First-principles data

When CsRe(H$_{3}$PO$_{4}$)(HPO$_{4}$)$_{2}$ in No. 2 is calculated with r2SCAN, the constant-volume heat capacity at 50 K is 75 J/(mol K), the constant-volume heat capacity at 100 K is 139 J/(mol K), the constant-volume heat capacity at 200 K is 233 J/(mol K), the constant-volume heat capacity at 298 K is 304 J/(mol K), the constant-volume heat capacity at 600 K is 422 J/(mol K) and the constant-volume heat capacity at 1000 K is 482 J/(mol K).
When Ba$_{2}$CaSe$_{3}$ in No. 164 is calculated with r2SCAN+rVV10, the constant-volume heat capacity at 50 K is 69.0 J/(mol K), the constant-volume heat capacity at 100 K is 118.8 J/(mol K), the constant-volume heat capacity at 200 K is 141.0 J/(mol K), the constant-volume heat capacity at 298 K is 145.8 J/(mol K), the constant-volume heat capacity at 600 K is 148.8 J/(mol K) and the constant-volume heat capacity at 1000 K is 149.4 J/(mol K).
We ran r2SCAN+rVV10 on Cs2Ba2US6 in C2/m and found that its constant-volume heat capacity at 50 K is 110 J/(mol K), its constant-volume heat capacity at 100 K is 188 J/(mol K), its constant-volume heat capacity at 200 K is 244 J/(mol K), its constant-volume heat capacity at 298 K is 260 J/(mol K), its constant-volume heat capacity at 600 K is 271 J/(mol K) and its constant-volume heat capacity at 1000 K is 273 J/(mol K).
When BaCa$_{4}$Co$_{2}$N$_{4}$ in No. 130 is calculated with r2SCAN, the constant-volume heat capacity at 50 K is 47 J/(mol K), the constant-volume heat capacity at 100 K is 124 J/(mol K), the constant-volume heat capacity at 200 K is 202 J/(mol K), the constant-volume heat capacity at 298 K is 233 J/(mol K), the constant-volume heat capacity at 600 K is 262 J/(mol K) and the constant-volume heat capacity at 1000 K is 270 J/(mol K).
We ran r2SCAN+rVV10 on indium sulphide (In2S3) in No. 36 and found that its constant-volume heat capacity at 50 K is 35.5 J/(mol K), its constant-volume heat capacity at 100 K is 70.0 J/(mol K), its constant-volume heat capacity at 200 K is 103.5 J/(mol K), its constant-volume heat capacity at 298 K is 114.0 J/(mol K), its constant-volume heat capacity at 600 K is 122.0 J/(mol K) and its constant-volume heat capacity at 1000 K is 123.5 J/(mol K). Experiment gives In2S3 (I41/amd) a heat capacity of 118 J/(mol K) (298.15 K, evaluated compilation).
When HfCo$_{2}$Si$_{2}$ in No. 139 is calculated with r2SCAN, the constant-volume heat capacity at 50 K is 19.0 J/(mol K), the constant-volume heat capacity at 100 K is 49.5 J/(mol K), the constant-volume heat capacity at 200 K is 88.5 J/(mol K), the constant-volume heat capacity at 298 K is 105.5 J/(mol K), the constant-volume heat capacity at 600 K is 119.5 J/(mol K) and the constant-volume heat capacity at 1000 K is 122.5 J/(mol K).
We ran r2SCAN on MgZrPd$_{2}$Sb$_{2}$ in No. 122 and found that its constant-volume heat capacity at 50 K is 44.4 J/(mol K), its constant-volume heat capacity at 100 K is 100.2 J/(mol K), its constant-volume heat capacity at 200 K is 134.4 J/(mol K), its constant-volume heat capacity at 298 K is 142.2 J/(mol K), its constant-volume heat capacity at 600 K is 147.6 J/(mol K) and its constant-volume heat capacity at 1000 K is 148.8 J/(mol K).
When Sr$_{4}$OI$_{6}$ in No. 186 is calculated with r2SCAN+rVV10, the constant-volume heat capacity at 50 K is 157 J/(mol K), the constant-volume heat capacity at 100 K is 222 J/(mol K), the constant-volume heat capacity at 200 K is 256 J/(mol K), the constant-volume heat capacity at 298 K is 265 J/(mol K), the constant-volume heat capacity at 600 K is 272 J/(mol K) and the constant-volume heat capacity at 1000 K is 274 J/(mol K).
We ran r2SCAN+rVV10 on Zn$_{2}$SnSe$_{4}$ in No. 82 and found that its constant-volume heat capacity at 50 K is 63.7 J/(mol K), its constant-volume heat capacity at 100 K is 119.7 J/(mol K), its constant-volume heat capacity at 200 K is 156.8 J/(mol K), its constant-volume heat capacity at 298 K is 165.9 J/(mol K), its constant-volume heat capacity at 600 K is 172.2 J/(mol K) and its constant-volume heat capacity at 1000 K is 173.6 J/(mol K).
When Ba(NH$_{3}$)$_{2}$Br$_{2}$ in No. 166 is calculated with r2SCAN+rVV10, the constant-volume heat capacity at 50 K is 58 J/(mol K), the constant-volume heat capacity at 100 K is 103 J/(mol K), the constant-volume heat capacity at 200 K is 143 J/(mol K), the constant-volume heat capacity at 298 K is 161 J/(mol K), the constant-volume heat capacity at 600 K is 189 J/(mol K) and the constant-volume heat capacity at 1000 K is 216 J/(mol K).
When Y2BeO4 in Pnma is calculated with r2SCAN, the constant-volume heat capacity at 50 K is 16.1 J/(mol K), the constant-volume heat capacity at 100 K is 47.6 J/(mol K), the constant-volume heat capacity at 200 K is 98.7 J/(mol K), the constant-volume heat capacity at 298 K is 126.7 J/(mol K), the constant-volume heat capacity at 600 K is 158.2 J/(mol K) and the constant-volume heat capacity at 1000 K is 168.0 J/(mol K).
When MgZrN$_{2}$ in No. 166 is calculated with r2SCAN, the constant-volume heat capacity at 50 K is 6.4 J/(mol K), the constant-volume heat capacity at 100 K is 25.2 J/(mol K), the constant-volume heat capacity at 200 K is 58.4 J/(mol K), the constant-volume heat capacity at 298 K is 76.0 J/(mol K), the constant-volume heat capacity at 600 K is 92.8 J/(mol K) and the constant-volume heat capacity at 1000 K is 97.2 J/(mol K).
When AgPt$_{2}$Se$_{3}$ in No. 164 is calculated with r2SCAN, the constant-volume heat capacity at 50 K is 54.6 J/(mol K), the constant-volume heat capacity at 100 K is 103.8 J/(mol K), the constant-volume heat capacity at 200 K is 135.0 J/(mol K), the constant-volume heat capacity at 298 K is 142.8 J/(mol K), the constant-volume heat capacity at 600 K is 147.6 J/(mol K) and the constant-volume heat capacity at 1000 K is 148.8 J/(mol K).
When Mg3In2Se6 in R3 is calculated with r2SCAN+rVV10, the constant-volume heat capacity at 50 K is 96 J/(mol K), the constant-volume heat capacity at 100 K is 174 J/(mol K), the constant-volume heat capacity at 200 K is 238 J/(mol K), the constant-volume heat capacity at 298 K is 256 J/(mol K), the constant-volume heat capacity at 600 K is 270 J/(mol K) and the constant-volume heat capacity at 1000 K is 273 J/(mol K).
We ran r2SCAN on CsGa$_{3}$ in No. 119 and found that its constant-volume heat capacity at 50 K is 47.2 J/(mol K), its constant-volume heat capacity at 100 K is 77.6 J/(mol K), its constant-volume heat capacity at 200 K is 92.8 J/(mol K), its constant-volume heat capacity at 298 K is 96.4 J/(mol K), its constant-volume heat capacity at 600 K is 98.8 J/(mol K) and its constant-volume heat capacity at 1000 K is 99.6 J/(mol K).
When SnGeMoO$_{6}$ in No. 102 is calculated with r2SCAN, the constant-volume heat capacity at 50 K is 14.4 J/(mol K), the constant-volume heat capacity at 100 K is 55.8 J/(mol K), the constant-volume heat capacity at 200 K is 125.1 J/(mol K), the constant-volume heat capacity at 298 K is 163.8 J/(mol K), the constant-volume heat capacity at 600 K is 205.2 J/(mol K) and the constant-volume heat capacity at 1000 K is 216.9 J/(mol K).
We ran r2SCAN on Ba4Mg(CN2)4F2 in P21/c and found that its constant-volume heat capacity at 50 K is 87 J/(mol K), its constant-volume heat capacity at 100 K is 196 J/(mol K), its constant-volume heat capacity at 200 K is 300 J/(mol K), its constant-volume heat capacity at 298 K is 348 J/(mol K), its constant-volume heat capacity at 600 K is 408 J/(mol K) and its constant-volume heat capacity at 1000 K is 441 J/(mol K).
When Mg2(SeO3)F2 in Pnma is calculated with r2SCAN, the constant-volume heat capacity at 50 K is 16.0 J/(mol K), the constant-volume heat capacity at 100 K is 57.6 J/(mol K), the constant-volume heat capacity at 200 K is 120.8 J/(mol K), the constant-volume heat capacity at 298 K is 152.8 J/(mol K), the constant-volume heat capacity at 600 K is 184.8 J/(mol K) and the constant-volume heat capacity at 1000 K is 193.6 J/(mol K).
We ran r2SCAN on KCuZrF7 in Cmcm and found that its constant-volume heat capacity at 50 K is 49 J/(mol K), its constant-volume heat capacity at 100 K is 111 J/(mol K), its constant-volume heat capacity at 200 K is 182 J/(mol K), its constant-volume heat capacity at 298 K is 212 J/(mol K), its constant-volume heat capacity at 600 K is 239 J/(mol K) and its constant-volume heat capacity at 1000 K is 245 J/(mol K).
We ran r2SCAN+U on Mg2MnO4 in P4122 and found that its constant-volume heat capacity at 50 K is 5.6 J/(mol K), its constant-volume heat capacity at 100 K is 30.1 J/(mol K), its constant-volume heat capacity at 200 K is 88.2 J/(mol K), its constant-volume heat capacity at 298 K is 123.2 J/(mol K), its constant-volume heat capacity at 600 K is 158.9 J/(mol K) and its constant-volume heat capacity at 1000 K is 168.7 J/(mol K).
We ran r2SCAN+U on BaVO$_{3}$ in No. 1 and found that its constant-volume heat capacity at 50 K is 18.0 J/(mol K), its constant-volume heat capacity at 100 K is 45.0 J/(mol K), its constant-volume heat capacity at 200 K is 82.0 J/(mol K), its constant-volume heat capacity at 298 K is 100.0 J/(mol K), its constant-volume heat capacity at 600 K is 117.5 J/(mol K) and its constant-volume heat capacity at 1000 K is 122.0 J/(mol K).
When lanthanum aluminum oxide (LaAlO3) in No. 63 is calculated with r2SCAN, the constant-volume heat capacity at 50 K is 14.5 J/(mol K), the constant-volume heat capacity at 100 K is 40.0 J/(mol K), the constant-volume heat capacity at 200 K is 73.5 J/(mol K), the constant-volume heat capacity at 298 K is 92.0 J/(mol K), the constant-volume heat capacity at 600 K is 114.0 J/(mol K) and the constant-volume heat capacity at 1000 K is 120.5 J/(mol K). Experimentally, La2Al2O6 (R-3c) has a heat capacity of 185.29 J/(mol K) (298 K).
When double perovskite La₂NiRuO₆ is calculated with r2SCAN+U, the constant-volume heat capacity at 50 K is 35 J/(mol K), the constant-volume heat capacity at 100 K is 92 J/(mol K), the constant-volume heat capacity at 200 K is 169 J/(mol K), the constant-volume heat capacity at 298 K is 205 J/(mol K), the constant-volume heat capacity at 600 K is 236 J/(mol K) and the constant-volume heat capacity at 1000 K is 245 J/(mol K).
When Ag$_{2}$Ga$_{2}$TeSe$_{3}$ in No. 5 is calculated with r2SCAN+rVV10, the constant-volume heat capacity at 50 K is 85.6 J/(mol K), the constant-volume heat capacity at 100 K is 144.0 J/(mol K), the constant-volume heat capacity at 200 K is 181.6 J/(mol K), the constant-volume heat capacity at 298 K is 191.2 J/(mol K), the constant-volume heat capacity at 600 K is 197.6 J/(mol K) and the constant-volume heat capacity at 1000 K is 198.4 J/(mol K).
When Hg2GeSiP4 in I-4 is calculated with r2SCAN, the constant-volume heat capacity at 50 K is 55.2 J/(mol K), the constant-volume heat capacity at 100 K is 97.6 J/(mol K), the constant-volume heat capacity at 200 K is 152.8 J/(mol K), the constant-volume heat capacity at 298 K is 175.2 J/(mol K), the constant-volume heat capacity at 600 K is 192.8 J/(mol K) and the constant-volume heat capacity at 1000 K is 196.8 J/(mol K).
When Hf2Ni2InBi in I-42d is calculated with r2SCAN, the constant-volume heat capacity at 50 K is 47.4 J/(mol K), the constant-volume heat capacity at 100 K is 102.0 J/(mol K), the constant-volume heat capacity at 200 K is 134.4 J/(mol K), the constant-volume heat capacity at 298 K is 142.2 J/(mol K), the constant-volume heat capacity at 600 K is 147.6 J/(mol K) and the constant-volume heat capacity at 1000 K is 148.8 J/(mol K).
We ran r2SCAN on MnIn$_{2}$Zr$_{2}$S$_{6}$ in No. 12 and found that its constant-volume heat capacity at 50 K is 95 J/(mol K), its constant-volume heat capacity at 100 K is 173 J/(mol K), its constant-volume heat capacity at 200 K is 238 J/(mol K), its constant-volume heat capacity at 298 K is 256 J/(mol K), its constant-volume heat capacity at 600 K is 270 J/(mol K) and its constant-volume heat capacity at 1000 K is 273 J/(mol K).
We ran r2SCAN+rVV10 on zinc-blende cadmium(II) telluride (CdTe) and found that its constant-volume heat capacity at 50 K is 26.6 J/(mol K), its constant-volume heat capacity at 100 K is 40.8 J/(mol K), its constant-volume heat capacity at 200 K is 47.2 J/(mol K), its constant-volume heat capacity at 298 K is 48.6 J/(mol K), its constant-volume heat capacity at 600 K is 49.6 J/(mol K) and its constant-volume heat capacity at 1000 K is 49.8 J/(mol K). Experiment gives CdTe (F-43m) a heat capacity of 50.4 J/(mol K) (cubic).
We ran r2SCAN on lithium iodate (LiIO3) in No. 173 and found that its constant-volume heat capacity at 50 K is 19.0 J/(mol K), its constant-volume heat capacity at 100 K is 45.0 J/(mol K), its constant-volume heat capacity at 200 K is 78.5 J/(mol K), its constant-volume heat capacity at 298 K is 96.0 J/(mol K), its constant-volume heat capacity at 600 K is 115.0 J/(mol K) and its constant-volume heat capacity at 1000 K is 121.0 J/(mol K). In the lab, it shows a heat capacity of 106 J/(mol K) (hexagonal).
We ran r2SCAN+rVV10 on CaBi$_{2}$Te$_{4}$ in No. 166 and found that its constant-volume heat capacity at 50 K is 100.1 J/(mol K), its constant-volume heat capacity at 100 K is 147.0 J/(mol K), its constant-volume heat capacity at 200 K is 166.6 J/(mol K), its constant-volume heat capacity at 298 K is 170.8 J/(mol K), its constant-volume heat capacity at 600 K is 173.6 J/(mol K) and its constant-volume heat capacity at 1000 K is 174.3 J/(mol K).
We ran r2SCAN on monazite neodymium(III) phosphate (NdPO4) and found that its constant-volume heat capacity at 50 K is 16.2 J/(mol K), its constant-volume heat capacity at 100 K is 44.4 J/(mol K), its constant-volume heat capacity at 200 K is 79.2 J/(mol K), its constant-volume heat capacity at 298 K is 100.2 J/(mol K), its constant-volume heat capacity at 600 K is 130.2 J/(mol K) and its constant-volume heat capacity at 1000 K is 141.6 J/(mol K). As measured, it has a heat capacity of 104.39 J/(mol K) (298 K).
When K$_{5}$Te$_{3}$ in No. 87 is calculated with r2SCAN+rVV10, the constant-volume heat capacity at 50 K is 116.8 J/(mol K), the constant-volume heat capacity at 100 K is 170.4 J/(mol K), the constant-volume heat capacity at 200 K is 191.2 J/(mol K), the constant-volume heat capacity at 298 K is 196.0 J/(mol K), the constant-volume heat capacity at 600 K is 198.4 J/(mol K) and the constant-volume heat capacity at 1000 K is 199.2 J/(mol K).